* Sr2NiRh (P21/m): r2SCAN meta-GGA shear modulus G 20 GPa, elastic modulus 53 GPa
* SrPtGe (P2_13, cubic): r2SCAN meta-GGA shear modulus G 22.3 GPa, elastic modulus 61.0 GPa, lateral contraction ratio ν 0.37, density ρ 8.11 g/cm3, hydrostatic bulk modulus 78.3 GPa, elastic anisotropy index Aᵁ 0.74
* Ba2ZrO3 (Immm, orthorhombic): r2SCAN meta-GGA shear modulus G 44 GPa, elastic modulus 113 GPa
* SrScZn4 (P6/mmm, hexagonal): r2SCAN meta-GGA shear modulus G 36.3 GPa, elastic modulus 90.2 GPa, lateral contraction ratio ν 0.24, density ρ 5.24 g/cm3, hydrostatic bulk modulus 56.6 GPa, elastic anisotropy index Aᵁ 1.1
* CaRuPdSi2 (I-4m2, tetragonal): r2SCAN meta-GGA shear modulus G 80.0 GPa, elastic modulus 199 GPa, lateral contraction ratio ν 0.24, density ρ 5.97 g/cm3, hydrostatic bulk modulus 126 GPa, elastic anisotropy index Aᵁ 0.22
* Zr6ON (R-3, rhombohedral): r2SCAN meta-GGA shear modulus G 66.8 GPa, elastic modulus 173 GPa, lateral contraction ratio ν 0.29, density ρ 6.61 g/cm3, hydrostatic bulk modulus 139 GPa, elastic anisotropy index Aᵁ 0.35
* WC-type MoN (P-6m2): r2SCAN meta-GGA shear modulus G 180 GPa, elastic modulus 465 GPa, lateral contraction ratio ν 0.29, density ρ 9.06 g/cm3, hydrostatic bulk modulus 369 GPa, elastic anisotropy index Aᵁ 0.45 [lab value: MoN (P63mc): shear modulus 190 GPa (ultrasonic sound velocities), bulk modulus 345 GPa (powder, synchrotron X-ray diffraction in a diamond anvil cell); MoN (hexagonal): density 9.18 g/cm³ (theoretical (full) density)]
* Sr2AuZn (Amm2, orthorhombic): r2SCAN meta-GGA shear modulus G 13.4 GPa, elastic modulus 35.4 GPa, lateral contraction ratio ν 0.32, density ρ 5.99 g/cm3, hydrostatic bulk modulus 32.9 GPa, elastic anisotropy index Aᵁ 0.27
* Sr4(CN2)N2 (Pnma, orthorhombic): r2SCAN meta-GGA shear modulus G 21 GPa, elastic modulus 55 GPa
* BaSrZnIn (F-43m, cubic): r2SCAN meta-GGA shear modulus G 15.3 GPa, elastic modulus 38.4 GPa, lateral contraction ratio ν 0.26, density ρ 4.90 g/cm3, hydrostatic bulk modulus 26.2 GPa, elastic anisotropy index Aᵁ 1.0
* MgMnTi2O6 (R3, rhombohedral): r2SCAN meta-GGA shear modulus G 83 GPa, elastic modulus 215 GPa
* Fe10OF19 (Amm2, orthorhombic): r2SCAN+U shear modulus G 33 GPa, elastic modulus 90 GPa
* Ca2Ni4As3P (P-4m2, tetragonal): r2SCAN meta-GGA shear modulus G 42.0 GPa, elastic modulus 112 GPa, lateral contraction ratio ν 0.33, density ρ 6.02 g/cm3, hydrostatic bulk modulus 112 GPa, elastic anisotropy index Aᵁ 0.12
* Y2GaSiI2 (P3m1, trigonal): r2SCAN meta-GGA shear modulus G 13 GPa, elastic modulus 34 GPa
* TiTa2Pt (Ama2, orthorhombic): r2SCAN meta-GGA shear modulus G 117 GPa, elastic modulus 299 GPa, lateral contraction ratio ν 0.27, density ρ 15 g/cm3, hydrostatic bulk modulus 221 GPa, elastic anisotropy index Aᵁ 0.37
* Mn3Fe2Sn(PO4)6 (P1, triclinic): r2SCAN+U shear modulus G 54.3 GPa, elastic modulus 144 GPa, lateral contraction ratio ν 0.32, density ρ 3.66 g/cm3, hydrostatic bulk modulus 135 GPa, elastic anisotropy index Aᵁ 0.14
* Ba2Si5N8 (Pmn2_1, orthorhombic): r2SCAN meta-GGA shear modulus G 109 GPa, elastic modulus 270 GPa, lateral contraction ratio ν 0.24, density ρ 4.63 g/cm3, hydrostatic bulk modulus 174 GPa, elastic anisotropy index Aᵁ 0.12
* CuAlSeS (Cc, monoclinic): r2SCAN meta-GGA shear modulus G 35 GPa, elastic modulus 91 GPa
* La3Ag2Zn2Si4 (Immm, orthorhombic): r2SCAN meta-GGA shear modulus G 59 GPa, elastic modulus 144 GPa
* ScZr5Zn4 (P4/mmm): r2SCAN meta-GGA shear modulus G 46.8 GPa, elastic modulus 122 GPa, lateral contraction ratio ν 0.30, density ρ 6.49 g/cm3, hydrostatic bulk modulus 101 GPa, elastic anisotropy index Aᵁ 1.2
* SDU (C2/m, monoclinic): r2SCAN meta-GGA shear modulus G 38.5 GPa, elastic modulus 97.9 GPa, lateral contraction ratio ν 0.27, density ρ 6.57 g/cm3, hydrostatic bulk modulus 59.4 GPa, elastic anisotropy index Aᵁ 1.2 [lab value: Na2U2O7 (clarkeite, R-3m): density 6.39 g/cm³]
* BaMn2P2 (I4/mmm, tetragonal): r2SCAN meta-GGA shear modulus G 36 GPa, elastic modulus 89 GPa
* ZnV4O9 (P4/n, tetragonal): r2SCAN+U shear modulus G 42 GPa, elastic modulus 113 GPa
* NbGe (P2_13, cubic): r2SCAN meta-GGA shear modulus G 83 GPa, elastic modulus 215 GPa